Simulation summary

tetragonal SrRuRhB2 (I-4m2) by r²SCAN -> heat of formation -0.52 eV atom⁻¹
As2OS2 (P-1) by r²SCAN+rVV10 -> single-crystal elastic constant C24 4.3 GPa, single-crystal elastic constant C25 1.1 GPa, single-crystal elastic constant C26 -7.3 GPa, single-crystal elastic constant C34 5.0 GPa, single-crystal elastic constant C35 4.7 GPa, single-crystal elastic constant C36 -1.8 GPa
rhombohedral Ca2LaAg2Sn2 (R-3m) by r²SCAN -> Ca 3d partial density of states at the Fermi level per eV per Ca atom 0.42, La 5d partial density of states at the Fermi level per eV per La atom 0.93, La 4f partial density of states at the Fermi level per eV per La atom 0.051, Ag 4d partial density of states at the Fermi level per eV per Ag atom 0.036, Sn 5s partial density of states at the Fermi level per eV per Sn atom 0.007, Sn 5p partial density of states at the Fermi level per eV per Sn atom 0.11
Sc6CuAs2 (P-62m) by r²SCAN -> average volume per atom 20.1 Å3/atom
amorphous Ge47Se37S16 by r²SCAN with HSE06's shift (remark: a learned potential made the glass) -> real part of the refractive index at 1550 nm 3.193
orthorhombic BaCaZnP2 (Cmc2_1), temp. 600 K by r²SCAN+rVV10 -> cubic force at classical thermal amplitudes (% of harmonic) 28, percentage contribution of four-phonon processes to the scattering of heat-carrying phonons 8, wave-like tunneling share of κL in percent 11
BiCuOTe (P4/nmm) by r²SCAN -> band gap Eg neglecting spin-orbit coupling (r2SCAN) 0.06 eV; vs experimental value: band gap 0.4 eV (optical measurement)
hexagonal Y3ZnGa3Sn2 (P-62m) by r²SCAN -> 4p-projected electron count per Ga site in the occupied bands 2.3, occupied Ga 4p band centre relative to EF -3.42 eV, 5s-projected electron count per Sn site in the occupied bands 1.2, occupied Sn 5s band centre relative to EF -7.98 eV, 5p-projected electron count per Sn site in the occupied bands 2.9, occupied Sn 5p band centre relative to EF -2.86 eV